We ran HISS on cubic BAs (space group F-43m) and found that its volume per atom is 13.4 Å^3/atom. As measured, it has a volume of 13.63 Å³/atom (diffraction).

We ran r2SCAN meta-GGA on Ag₂NbO₃ (space group P-3) and found that its volume per atom is 14.6 Å^3/atom.

When PdPt₃Si₄ (space group P-1) is calculated with GGA-PBEsol, the volume per atom is 14.8 Å^3/atom.

We ran r2SCAN meta-GGA on MgMnCoPt (space group F-43m) and found that its volume per atom is 14.2 Å^3/atom.

When Lu₂TiO₅ (space group Cmcm) is calculated with HSE06 hybrid DFT, the volume per atom is 13.9 Å^3/atom.

When Mo₃Ir (space group Pm-3n) is calculated with r2SCAN meta-GGA, the volume per atom is 15.3 Å^3/atom.

We ran HSEsol on BeIn₁₅As₁₅Se (space group Cm) and found that its volume per atom is 27.1 Å^3/atom.

When RuRhCdSn (space group F-43m) is calculated with HSE06 hybrid DFT, the volume per atom is 16.1 Å^3/atom.

We ran r²SCAN+D3(BJ)-ATM on ScAgSnS₄ (space group Imma) and found that its volume per atom is 22.0 Å^3/atom.

When CsLiZrF6 (space group P312) (-1.5% biaxial strain in the (0001) plane) is calculated with HSE06 hybrid DFT, the volume per atom is 18.7 Å^3/atom.

We ran SevenNet-l3i5+D3(BJ) (machine-learned potential) on C₁₃H₁₀N₄O₅ (space group C2) and found that its volume per atom is 9.6 Å^3/atom. When C13H10N4O5 (C2) is measured, the volume is 9.89 Å³/atom (120 K, diffraction).

When W₃MoS₂Se₆ (space group P3m1) ((0001) plane strained biaxially by +0.75%) is calculated with GFN1-xTB (tight binding) (remark: doubtful: it relaxed to a cell whose proportions differ from the given one's by over 8%), the volume per atom is 18.7 Å^3/atom.

When Li₂BeH₄ (space group I-42m) is calculated with r2SCAN meta-GGA, the volume per atom is 9.3 Å^3/atom. Experiment gives Li2BeH4 (P21/c) a volume of 8.76 Å³/atom (293 K, diffraction).

When K₂SrZn₂S₄ (space group C2/m) is calculated with vdW-DF2, the volume per atom is 27.2 Å^3/atom.

We ran r2SCAN meta-GGA on Sr2Pd4AuSb3 (space group P-4m2) and found that its volume per atom is 22.8 Å^3/atom.

We ran r²SCAN+U on BaNi₂(PO₄)₂ (space group R-3) and found that its volume per atom is 12.0 Å^3/atom. Experimentally, it has a volume of 11.91 Å³/atom (diffraction).

When MoWO₆ (space group P4mm) ((001) plane strained biaxially by -1%) is calculated with GGA-PBEsol, the volume per atom is 13.8 Å^3/atom.

When a random alloy of Sc0.369Y0.631N (space group Fm-3m) is calculated with r2SCAN meta-GGA, the volume per atom is 13.5 Å^3/atom.

We ran GGA-PBEsol on HfCu₆Ga₂Al₂Ge₂ (space group Immm) and found that its volume per atom is 13.9 Å^3/atom.

We ran r2SCAN meta-GGA on ZrNi₁₂In₃ (space group P4/mmm) and found that its volume per atom is 12.7 Å^3/atom.

When Fe₄Ti₂O₉ (space group Cc) is calculated with r²SCAN+U, the volume per atom is 10.4 Å^3/atom.

We ran r2SCAN meta-GGA on Y₃Pd₄ (space group R-3) and found that its volume per atom is 20.6 Å^3/atom.

We ran MACE-MPA-0 (machine-learned potential) on Al₃P₂As (space group Cm) and found that its volume per atom is 21.5 Å^3/atom.

When PtSi (space group Pmmn) is calculated with r2SCAN meta-GGA, the volume per atom is 15.0 Å^3/atom. When PtSi (Pnma) is measured, the volume is 14.95 Å³/atom (diffraction).